DFT-r2SCAN gives triclinic BaWN3 (P1, #1) an electron effective mass at 8° from [1−10] of 0.83 m₀, an electron effective mass at 23° from [110] of 1.1 m₀ and an effective mass m_n* for electrons 9° away from the c axis of 2.6 m₀.

DFT-r2SCAN predicts that tetragonal ordered LaAu2Ga1.5Al0.5 (P-4m2, #115) has a La 5d partial density of states at the Fermi level per eV per La atom of 0.99, a La 4f partial density of states at the Fermi level per eV per La atom of 0.11, an Au 5d partial density of states at the Fermi level per eV per Au atom of 0.12, a Ga 4s partial density of states at the Fermi level per eV per Ga atom of 0.049, a Ga 4p partial density of states at the Fermi level per eV per Ga atom of 0.55 and an Al 3p partial density of states at the Fermi level per eV per Al atom of 0.39.

DFT-r2SCAN gives cubic Y4Pd12Si (Im-3m, #229) a mean Bader effective charge Q_B of Y of 1.78 e, a mean Bader effective charge Q_B of Pd of -0.69 e and a mean Bader effective charge Q_B of Si of 1.18 e.

Experimentally, BaS (Fm-3m) has a volume of 32.58 Å³/atom (diffraction). PET-MAD (a learned potential that was trained on r2SCAN), at its own relaxed structure and not DFT's gives B1 BaS a volume per atom of 33 Å3/atom.

r2SCAN+U predicts that triclinic Li2FeCrO4 (P-1, #2) has an electron effective mass at 10° from [111] of 8.8 m₀, a conduction-band effective mass 26° off the bc-plane normal of 19 m₀ and an electron effective mass at 9° from [01−1] of 24 m₀.

r2SCAN+rVV10 predicts that Cs2CdZnSb2 (Ibam) has a ⟨V_Bader⟩(Cs) of 39.8 Å³, a ⟨V_Bader⟩(Cd) of 23.2 Å³, a ⟨V_Bader⟩(Zn) of 18.2 Å³ and a ⟨V_Bader⟩(Sb) of 41.8 Å³.

HISS predicts that cubic TiNiCuZn (F-43m, #216) has a mean density of states in a window of roughly ±0.2 eV centred on E_F of 0.600 states/eV per atom and a mean Fermi velocity ⟨v_F⟩ of 4.035 10⁵ m/s.

DFT-r2SCAN gives CaIn2TiO6 (R3) (at 300 K) a lattice thermal conductivity κ_L of an individual 100 nm crystallite along the a axis of 4.3 W/m·K, a b-axis lattice thermal conductivity of a single 100 nm grain of 4.3 W/m·K and a c-axis lattice thermal conductivity of a single 100 nm grain of 4.1 W/m·K.

r2SCAN+U gives monoclinic RbPu(CO3)2 (C2/c, #15) a Rb 4p PDOS per atom integrated over occupied states of 6.0, a rubidium 4p band centre (filled states only, valence band top at zero) of -10.97 eV, a Pu 6d PDOS per atom integrated over occupied states of 1.1, a plutonium 6d band centre (filled states only, valence band top at zero) of -6.38 eV, a Pu 5f PDOS per atom integrated over occupied states of 5.2 and a plutonium 5f band centre (filled states only, valence band top at zero) of -0.86 eV.

DFT-HSE06 gives cubic IrRhZnSi (F-43m, #216) a calculated energy gap of 0.0 eV.

r2SCAN+U+rVV10 predicts that K3Mn2SnBr9 (P-3m1) has a closest Mn–Br contact distance of 2.63 angstrom, a closest Sn–Br contact distance of 2.88 angstrom and a closest K–Br contact distance of 3.58 angstrom.

r2SCAN shifted to the HSE06 gap gives tetragonal Rb2KAgF6 (I4/m, #87) a direct optical absorption onset E_onset at 1 μm⁻¹ of 3.08 eV, a calculated absorption onset energy minus bandgap of 0.01 eV, a direct optical absorption onset E_onset at 10 μm⁻¹ of 3.13 eV, a direct-transition absorption coefficient α(589 nm) of 0.00 per μm and an ideal solar cell efficiency for a 0.5 μm thick absorber with direct absorption only of 1.2 %.

DFT-r2SCAN predicts that Lu2CoB6 (Pbam) has an unscreened intraband plasma energy of 2.33 eV, a lowest of the three principal unscreened plasma energies of 1.68 eV, a lowest bulk plasmon energy of 19.73 eV, a solar absorptivity of the opaque material of 53 %, a T_vis of a 10 nm film of 29 % and a spectral width of the hyperbolic regime of 0.00 eV.

HSE12 predicts that orthorhombic Mn3Fe2Co(010) (Cmm2, #35) (3.9 Å film) has a magnetization M of 3.3 μ_B/atom.

DFT-r2SCAN predicts that trigonal Y2Mg3Au4 (P-3m1, #164) has a modulus of rigidity (G) of 19.4 GPa, a Young's modulus E of 53.7 GPa, a ν of 0.38, a D_calc of 9.12 g/cm3, a K of 72.8 GPa and a universal anisotropy index (5G_V/G_R + K_V/K_R − 6) of 3.9.

DFT-r2SCAN predicts that tetragonal Ga5AlSn (P4/mmm, #123) has a σ_abs/V for a small spherical nanoparticle in water at λ = 400–700 nm of 3.5 μm²/μm³ and a σ_abs/V for a small spherical nanoparticle in water at λ = 700–1350 nm of 0.93 μm²/μm³.

r2SCAN+rVV10 and r2SCAN predicts that monoclinic ordered CuAlTe1.5Se0.5 (C2, #5) (remark: signs depend on the cell's orientation) has a piezoelectric strain constant d14 of -0.5 pC/N, a piezoelectric strain constant d16 of 0.4 pC/N, a piezoelectric strain constant d21 of -0.1 pC/N, a piezoelectric strain constant d22 of 0.2 pC/N, a piezoelectric strain constant d23 of 0.0 pC/N and a piezoelectric strain constant d25 of -0.7 pC/N.

DFT-r2SCAN predicts that HfZrTiNi4As4 (Pm) has a modulus of the zirconium nuclear quadrupole coupling e²Qq/h of 23.6 MHz, a highest nuclear quadrupole resonance frequency of zirconium of 6.25 MHz, a principal EFG component V_zz at the Ti site of -2.21 ×10²¹ V/m², a Ti-site field-gradient asymmetry parameter of 0.39, a modulus of the titanium nuclear quadrupole coupling e²Qq/h of 13.2 MHz and a highest nuclear quadrupole resonance frequency of titanium of 2.79 MHz.

r2SCAN+rVV10 gives fcc Pd(111)/tetragonal GeO2(100) (remark: this method failed a lab check: work of separation) an ideal work of separation of 0.803 J/m^2.

DFT-r2SCAN predicts that orthorhombic YPdZn (Pnma, #62) has a phonon energy ħω below which 50% of the resistivity ρ(77 K) arises of 11 meV.

r2SCAN+rVV10 gives orthorhombic AlGaN2(010) [wurtzite (10-10)]/tetragonal SnO2(110) an ideal work of separation of 1.41 J/m^2, a shortest distance across the interface of 1.83 angstrom and an interface dipole of -1.06 eV.

r2SCAN+U gives perovskite TlCrO3(121) (terminated by O over 2 O) a surface energy σ of 1.3 J/m^2.

BLYP predicts that a neutral O interstitial in Ba2TiRuO6 (I4/mmm) (30-atom cell, from the pure elements) (remark: doubtful: it includes the strain energy of another functional's geometry) has a defect formation enthalpy ΔH_f of 2.8 eV.

DFT-r2SCAN gives rhombohedral NaHF2 (R-3m, #166) a bandgap pressure coefficient α_P of 103 meV/GPa, a calculated band gap volume deformation potential of -3.56 eV, a calculated V(∂E_g^dir/∂V) of -4.03 eV and a K of 34.6 GPa.